compound  space group  expt.  method  remark  result
Al₃CuSiAs₄Se  P1  -  HSE  -  calculated smallest direct band-gap energy Eg,dir 2.11 eV
C₈H₁₂O₄  P1̄  -  r²SCAN+rVV10  -  calculated smallest direct band-gap energy Eg,dir 4.87 eV
GaMnBa₂Se₅  Cmc2₁  -  HSE  -  calculated smallest direct band-gap energy Eg,dir 0.20 eV
HoLaTl₂O₆  Pc  -  HSE  4f levels left out  calculated smallest direct band-gap energy Eg,dir 2.22 eV; calculated band gap including spin-orbit coupling 2.21 eV
Pu₃UBa₄O₁₂  C2/m  -  HSE  -  calculated smallest direct band-gap energy Eg,dir 0.64 eV
YBiO3  C2/m  YBiO3 (defective fluorite-type cubic, Fm-3m): smallest direct gap 3.6 eV (film, spectroscopic ellipsometry and optical transmission)  HSE  -  calculated smallest direct band-gap energy Eg,dir 3.94 eV; calculated band gap including spin-orbit coupling 3.10 eV; calculated direct band gap with SOC 3.79 eV
MgCu₆OF₁₁  P1  -  HSE  -  calculated smallest direct band-gap energy Eg,dir 0.07 eV
TlFe3(CO3)4  C2  -  HSE  -  calculated smallest direct band-gap energy Eg,dir 0.89 eV; calculated band gap including spin-orbit coupling 0.89 eV